Calculated properties

Q: What does HSE06 hybrid DFT give for orthorhombic sodium copper zirconium sulfide NaCuZrS3 (Cmcm)?
A: The computed least direct gap is 1.43 eV.
In the lab, NaCuZrS3 (Cmcm) shows a band gap of 1.4 eV (powder, diffuse reflectance).

Task: estimate the HSE06 hybrid DFT result for tetragonal Cs3Rb2Br2Cl3 (P4/mmm).
Answer: computed least direct gap 5.80 eV